DFT results

| crystal | symmetry | system | functional | remark | result | measured |
|---|---|---|---|---|---|---|
| Ti5Co4Nb | No. 123 | pressure: 9 GPa | OFR2 | - | density of states within about 0.2 eV of the Fermi level 0.743 states/eV per atom; spin polarisation near the Fermi level 35.95 %; largest spin moment on one atom 1.045 μB | - |
| Pt3TeS2Se3 | No. 8 | freestanding sheet, 3 ML | HSE12 | - | calculated band gap 0.86 eV | - |
| CdZn3S3Te | P3m1 | -0.75% uniaxial strain along [1-100] | r²SCAN | - | lowest optical phonon at the zone centre (negative if imaginary) 39.25 cm⁻¹ | - |
| Np2La2O7 | No. 227 | - | r²SCAN shifted to the HSE06 gap | - | refractive index at long wavelengths 2.14; electronic permittivity 4.57; refractive index at 589 nm 2.27; onset of direct absorption at 1 per μm 2.75 eV; calculated onset above band gap 0.32 eV; onset of direct absorption at 10 per μm 2.80 eV | - |
| C8H4CuN4NiS4 | No. 131 | 300 K | r²SCAN+rVV10 | - | isochoric heat capacity 1.23 MJ/(m³ K) | - |
| SnEu2SeTe2 | No. 71 | - | PET-OMat-S (machine-learned potential) | without LO-TO splitting | highest zone-center phonon frequency 128 cm-1 | - |
| YSr3S4 | No. 65 | - | r²SCAN+rVV10 | - | resistivity times mean free path along worst axis 33.9 ×10⁻¹⁶ Ω m² | - |
| SnZnSr | No. 194 | - | PBEsol + spin-orbit coupling | - | highest phonon energy 24 meV | - |
| NaCaAlF6·H2O | P21/c | - | r²SCAN | - | mean on site force constant (Na) 47 N/m; mean on site force constant (Ca) 143 N/m; mean on site force constant (Al) 393 N/m; mean on site force constant (O) 594 N/m; mean on site force constant (H) 280 N/m; mean on site force constant (F) 130 N/m | - |
| Rh2PtTl2Se6 | No. 12 | - | r²SCAN+rVV10 | - | electrons per atom (filled shells, Tl 6s) 1.8; band centre from the valence band top (filled shells, Tl 6s) -5.53 eV; electrons per atom (filled shells, Tl 6p) 1.0; electrons per atom (filled shells, Pt 5d) 8.5; band centre from the valence band top (filled shells, Pt 5d) -4.15 eV; electrons per atom (filled shells, Rh 4d) 8.0 | - |
| K2NpSnO6 | Fm-3m | - | r²SCAN | - | sizes of spin moments (with spin-orbit coupling, Np) 0.94 μB | - |
| Ag2CO3 | P21/m | - | PBEsol+SOC | - | calculated widest gap near the Fermi level 0.437 eV; calculated gap between filled and empty levels 0.437 eV | band gap = 2.5 eV (monoclinic) |
| rock-salt SnS | - | - | r²SCAN | - | volume 24.5 Å³/atom | volume = 24.39 Å³/atom (diffraction) |
| BaSiS3 | C2/c | - | r²SCAN+rVV10 and r²SCAN | - | strongest infrared line 589 cm-1; strongest infrared line's intensity 720 km/mol; total infrared intensity 2028 km/mol; highest polar longitudinal frequency 640 cm-1 | - |
| Ba2In3Ga4Al | P-4m2 | - | r²SCAN | - | reflectance (450 nm) 64 %; reflectance (550 nm) 60 %; reflectance (633 nm) 59 %; reflectance (650 nm) 59 % | - |
| K3TaF8 | P63mc | - | r²SCAN | - | bulk modulus 33 GPa | - |
| B8 AlAs | - | (0001) in-plane biaxial strain of -2.4% | GGA-PBEsol | - | calculated band gap 0.00 eV | unstrained AlAs (phase not stated): band gap = 2.23 eV (4 K, indirect) |
| ZnHg2S3 | No. 36 | - | HSE06 + spin-orbit coupling | - | undoped Seebeck coefficient (a, 900 K) -499 μV/K; undoped Seebeck coefficient (b, 900 K) -501 μV/K; undoped Seebeck coefficient (c, 900 K) -556 μV/K | - |
| HT-clinoenstatite MgSiO3 | - | Mg(i) center | r²SCAN with HSE06 band edges | further charges may be stable | transition level above valence band (+2/0) 6.30 eV; transition level below conduction band (+2/0) 0.28 eV | - |
| ZnTe (110) [F-43m] deposited on Cu3TaS4 (110) [P-43m] | - | - | r²SCAN+rVV10 with HSE06 band edges | - | valence offset (film less substrate) 0.66 eV; conduction offset (film less substrate) -0.16 eV | - |
| Mg2B24C | P-4n2 | - | r²SCAN | - | highest phonon frequency 1129 cm-1; mean phonon frequency 686 cm-1; Debye temperature of the mean phonon frequency 1317 K; widest phonon gap 72 cm-1; zero point energy 127.6 meV/atom; isochoric specific heat at 298 K 0.954 J/(g K) | - |
| 1L-WSe2 in contact with NiTe2 | - | - | r²SCAN+rVV10 with HSE06 band edges | this method failed a lab check: a barrier's change between two contacts, against spectra | electron barrier 1.064 eV; hole barrier 0.685 eV | - |
| Sc2GeSe4 | No. 227 | As(Ge) center | r²SCAN+rVV10 with HSE06 band edges | further charges may be stable | zero phonon line (electron capture at charge +1) 0.91 eV; relaxation energy (electron capture at charge +1) 0.22 eV; mean phonon energy (electron capture at charge +1) 18 meV; lower bound on the Huang Rhys factor (electron capture at charge +1) 12.4; classical barrier to nonradiative capture (electron capture at charge +1) 0.55 eV; emission peak if radiative (electron capture at charge +1) 0.69 eV | - |
| AlZnCu | No. 62 | - | r²SCAN | - | unscreened plasma energy of free electrons 7.43 eV; least unscreened plasma energy over polarisations 6.58 eV; lowest plasmon 14.13 eV; plasmonic quality −ε1/ε2 at 633 nm 0.78; sunlight absorbed by an opaque piece 27 %; daylight through a 10 nm film 27 % | - |